Computed values

compound & symmetry & case & functional & volume [Å³/atom] & experimental value \\
\hline
C15 CaPt$_2$ & - & - & revPBE & 19 & - \\
RbRhTe$_2$ & #166 & - & r²SCAN+rVV10 & 29 & - \\
Ni2Ga3Bi2 & R-3m & - & DFT (PBE) & 21 & - \\
YGa2 & P6/mmm & +2.4% biaxial strain in the (0001) plane & AM05 & 20 & unstrained YGa2 (P6/mmm): volume 21.05 Å³/atom (diffraction) \\
NaCa$_3$S$_2$Br$_3$ & #156 & - & r²SCAN+rVV10 & 28 & - \\
vacancy-ordered double perovskite cesium tellurium iodide & - & - & DFT (PBEsol) & 43 & - \\
AlB2-type zirconium diboride & - & - & CHGNet 0.3.0 (machine-learned potential) & 10 & volume 10.18 Å³/atom (diffraction) \\
rock salt potassium iodide & - & - & PET-OMAD-S (machine-learned potential) & 43 & volume 44.09 Å³/atom (diffraction) \\
dhcp gold & - & - & EAM (force field) & 17 & Au (Fm-3m): volume 16.96 Å³/atom (diffraction) \\
zinc blende boron phosphide & - & under 20 GPa pressure & PET-MAD-S 1.6 (machine-learned potential) & 11 & BP (F-43m) at ambient pressure: volume 11.68 Å³/atom (diffraction) \\
Ba$_3$Ga$_3$Si$_2$AsO$_{14}$ & #150 & - & r2SCAN meta-GGA & 14 & - \\
HfRuPtSi$_2$ & #119 & - & r2SCAN meta-GGA & 15 & - \\